Calculations on SbTe2 (P-3m1) with r²SCAN+rVV10 yield a CIELAB lightness L* of 79, a CIELAB red-green coordinate a* of -5, a CIE 1976 b* coordinate of -9 and a C* of 10. With r²SCAN, we obtain for Mn3Fe (P4/mmm) a heat of formation of 0.0 eV atom⁻¹. Calculations on the gallium molybdenum oxide GaMo3O6 (R-3) with r²SCAN yield a density of 6.32 g/cm^3, a ΔE vs. competing phases of 60 meV atom⁻¹, a cohesive energy of the solid of 5.57 eV atom⁻¹ and a density of states at the Fermi level of 0.13 per eV per atom. With r²SCAN+rVV10, we obtain for K3SbS4 (potassium thioantimonate) (I-43m) a mean K Bader volume of 21.3 Å3, a mean Sb Bader volume of 18.7 Å3 and a mean S Bader volume of 35.4 Å3. Calculations on CaI2 (calcium iodide) (P-3m1) with r²SCAN+rVV10 yield a square root of the per-axis mean-square displacement (MSD) of Ca at 0 K of 0.058 Å and a square root of the per-axis mean-square displacement (MSD) of I at 0 K of 0.048 Å. With r²SCAN+rVV10, we obtain for the rubidium hafnium selenide Rb2HfSe3 (Cmcm) an energy above the convex hull of 0.0 meV atom⁻¹, a cohesive energy of the solid of 4.31 eV atom⁻¹, a density of 4.84 g/cm^3 and a SOC-corrected formation energy of -1.567 eV atom⁻¹. Calculations on non-crystalline Ge0.5Se0.24As0.17Te0.09 with r²SCAN with HSE06's shift (remark: a learned potential made the glass) yield a n(1550 nm) of 4.066. With HSE06, we obtain for the cadmium manganese protactinium oxide CdMnPa2O8 (C2) a calculated direct band gap of 3.12 eV and a calculated electronic band gap Eg with SOC included of 3.00 eV. Calculations on Y substituting for Nb in A15 Nb3Ge (Pm-3n) (1 in 24) with LDA (remark: doubtful: the average over energy may be far from the value at the Fermi level itself, and can even change the other way) yield a DOS near EF (about ±0.4 eV) of 1.069 states/eV per atom. Calculations on 1T-germanium diiodide with rev-vdW-DF2 yield an average volume per atom of 36 A^3/atom. Experiment gives GeI2 (P-6m2) a volume of 32.94 Å³/atom (diffraction). With r²SCAN+rVV10, we obtain for a neutral missing In atom in bismuth indium telluride BiInTe (Pnma) (under indium-rich conditions) a defect formation energy (no ionic relaxation) of 2.78 eV. Calculations on intermetallic Sr4Mg3In (P4/mmm) with r²SCAN yield a volume-specific absorption cross-section σ_abs/V of a small sphere in H₂O (400–700 nm) of 34 μm²/μm³ and a volume-specific absorption cross-section σ_abs/V of a small sphere in H₂O (700–1350 nm) of 8.8 μm²/μm³. With r²SCAN+rVV10, we obtain for Tl3ZrBr6 (P21/c) an on-site magnetic moment m_Zr of 0.59 μ_B. Calculations on the lanthanum zinc arsenide LaZn3As3 (Pnma) with r²SCAN yield an energy above the convex hull of 0.0 meV atom⁻¹, a cohesive energy of the solid of 3.14 eV atom⁻¹ and a density of 6.22 g/cm^3. Calculations on WMn3Al4Si4 (C2) with PBEsol+DMFT at 600 K with a fixed double counting, paramagnetic yield a DMFT gap in the paramagnetic phase of 0.0 eV, a m*/m_DFT from DMFT of 1.56, a Sommerfeld constant per formula unit calculated within DMFT of 48.9 mJ/(mol K²), a largest equal-time local moment along one axis in DMFT of 2.02 μ_B and a long-time local moment from DMFT of 0.64 μ_B. Calculations on monoclinic bismuth vanadate (110) with an arsenic telluride (001) overlayer with r²SCAN+rVV10 with HSE06 band edges yield a hole barrier from the film into the substrate of 2.26 eV and an electron barrier from the substrate into the film of -0.209 eV. Calculations on C14H12O5S (P-1) with r²SCAN + spin-orbit coupling yield a spin splitting ΔEVB of 0.00 meV, a linear spin-splitting coefficient for holes of 0.00 eV Å, a spin-orbit-induced spin splitting in the conduction band of 0.00 meV and a linear spin-splitting coefficient of the conduction band of 0.00 eV Å. Calculations on MnInGaO4 (Imma) with r²SCAN+U yield a calculated band gap of 0.5 eV. With r²SCAN, we obtain for intermetallic Co3Zn4 (I4/mmm) a magnetic moment of 0.7 μB/atom. Calculations on Rb5ZnGeBr3 (P-4m2) with r²SCAN yield a density of 3.21 g/cm^3, a ΔE vs. competing phases of 120 meV atom⁻¹ and a cohesive energy of the solid of 2.45 eV atom⁻¹. With r²SCAN, we obtain for the niobium cobalt silicide Nb3Co6Si2 (Im-3m) a magnitude of CQ(Co) of 14.5 MHz, a maximum cobalt nuclear quadrupole resonance (NQR) frequency of 3.00 MHz, a principal EFG component Vzz at the Si site of 3.17 ×10²¹ V/m² and an asymmetry parameter η of the Si EFG tensor of 0.00. Calculations on intermetallic Sc4RhPd2Zn (R-3m) with r²SCAN yield a real part of the relative permittivity at 633 nm of -3.4 and an Im(ε) at 633 nm of 7.5. Calculations on Ca2BeSiF2 (P63/mmc) with r²SCAN yield a density of 2.63 g/cm^3, a ΔE vs. competing phases of 73 meV atom⁻¹ and a cohesive energy of the solid of 4.66 eV atom⁻¹. With LDA, we obtain for LaHBrI (R3m) a calculated Eg^dir of 3.123 eV. With r²SCAN, we obtain for intermetallic TiRhPt4 (C2/m) an ε2^inter(0.5 eV) of 128, an ε2^inter(0.75 eV) of 94, an ε2^inter(1 eV) of 62, an ε2^inter(1.25 eV) of 45, an ε2^inter(1.5 eV) of 38 and an ε2^inter(2 eV) of 34. With r²SCANh, we obtain for ordered Ga1.5Al0.5O3 (R-3) a heat of formation of -2.4 eV atom⁻¹. With r²SCAN, we obtain for Hf3Ru2Cu (P4/mmm) an ε2^inter(3 eV) of 12 and an ε2^inter(5 eV) of 14. Calculations on a missing O atom in Sr2Ge3O8 (C2/m) (Wyckoff position 8j (0.09, 0.22, 0.88)) with DD-RSH-CAM (remark: further charges may be stable) yield a transition level (2+/0) above Ev of 4.14 eV and a transition level (2+/0) below Ec of 2.33 eV. With HSE06, we obtain for the (110) surface of MnV2O6 (C2/c) (ending in O (out of VO) over V (out of VO) and 2 O, from the bulk band edges) a VBM depth below vacuum of 8.2 eV. Calculations on manganese(II) titanate-II with r²SCAN+U and HSE06 yield a maximum polar-mode LO frequency ωLO of 788 1/cm. With r²SCAN, we obtain for the (10-1) surface of Sc3PdGa3 (C2/m) a surface energy of 1.4 J/m². With DD-r²SCANH, we obtain for the manganese tin selenide Mn2SnSe4 (I-42m) a calculated band gap of 1.7 eV.